compound	space group	system	theory	remark	formation energy from the elements [eV/atom]	experiment
Lu$_{4}$GeMo$_{3}$O$_{14}$	R3	-	r2SCAN+U	-	-2.91	-
Tl$_{3}$AgH$_{4}$	Imm2	-	HSE	-	0.31	-
MgLi2TiSe4	I-4	-	r2SCAN+D3(BJ)-ATM	doubtful: it includes the strain energy of another functional's geometry	-1.34	-
CuAl2SiBS7	P31	-	r²SCAN	-	-0.75	-
Cs$_{2}$VCl$_{4}$F$_{2}$	C2/m	-	r2SCAN+U+rVV10	-	-2.29	-
ordered Hf$_{1.5}$Zr$_{0.5}$Ru	P4/mmm	-	r²SCAN	-	-0.54	-
Heusler Rh$_{2}$MnGe	Fm$\bar{3}$m	-	r²SCAN	-	-0.59	-
Mg$_{2}$AuInS$_{4}$	I$\bar{4}$2m	-	r2SCAN+D3(BJ)	doubtful: it includes the strain energy of another functional's geometry	-1.06	-
LaMg$_{2}$PtSi	I4mm	-	r²SCAN	-	-0.80	-
MgAg2Ga	P4/mmm	-	r²SCAN	-	-0.10	-
Zr$_{2}$Co$_{2}$Zn	Immm	-	r²SCAN	-	-0.27	-
KCdSbCl$_{6}$	P312	-	SevenNet-0+D3(BJ) (machine-learned potential)	-	-1.37	-
Cu$_{3}$AgZn$_{2}$Si$_{2}$Te$_{8}$	C2	-	GGA-PBEsol	-	-0.12	-
C$_{4}$H$_{8}$N$_{2}$Se$_{4}$	C2/m	-	vdW-DF	-	0.07	-
KCuF3	P4/mbm	-	r2SCAN+U	-	-2.42	-
SrCdHf$_{2}$O$_{6}$	Pmn2$_{1}$	-	r²SCAN	-	-3.19	-
La$_{5}$YAu$_{4}$Ag$_{2}$	I4mm	-	r²SCAN	-	-0.66	-
KTlBr$_{4}$	Pnna	-	HSE	-	-1.06	-
NiAs-type manganese(II) oxide	P6$_{3}$/mmc	-	r2SCAN+rVV10	-	-1.83	MnO (Fm-3m): formation enthalpy = -385.2 kJ/mol (powder, tabulated thermochemical value)
SnGe$_{2}$S$_{6}$	C2/c	-	OFR2	doubtful: it includes the strain energy of another functional's geometry	-0.36	-
Mg$_{2}$GaVO$_{6}$	R3	-	r²SCAN	-	-2.58	-
MnCuSn$_{4}$	P4/mcc	-	r²SCAN	-	0.10	-
La$_{2}$NiCl$_{4}$	I4/m	no spin	r2SCAN+rVV10	-	-1.98	-
Au$_{4}$Li	I4/mmm	-	HSE	-	-0.19	-
La$_{4}$Cu$_{5}$Sb$_{8}$	P4mm	-	r²SCAN	-	-0.76	-
Pb$_{3}$SnO	Pm$\bar{3}$m	-	SCAN+rVV10	-	-0.32	-
Na$_{3}$Li$_{2}$AtO$_{6}$	C2/m	-	r²SCAN	-	-1.43	-
In$_{2}$Al$_{2}$PSb$_{3}$	P3m1	-	HSE	-	-0.27	-
Sr$_{3}$CaCu$_{2}$O$_{6}$	Cm	-	r²SCAN	-	-2.33	-
La$_{2}$IrAg	R3m	-	mBEEF	doubtful: it includes the strain energy of another functional's geometry	-0.57	-
IrAgIn$_{4}$	I4/mcm	-	r²SCAN	-	-0.15	-
MgCrO$_{4}$ (magnesium chromate)	I4$_{1}$/amd	-	HSE	doubtful: it includes the strain energy of another functional's geometry	-1.86	MgCrO4 (phase not stated): formation enthalpy = -2.3 eV/atom